C
First ionization potential: 1086 kJ/mol

Kr
First ionization potential: 1351 kJ/mol

I
First ionization potential: 1008 kJ/mol

Ga
First ionization potential: 579 kJ/mol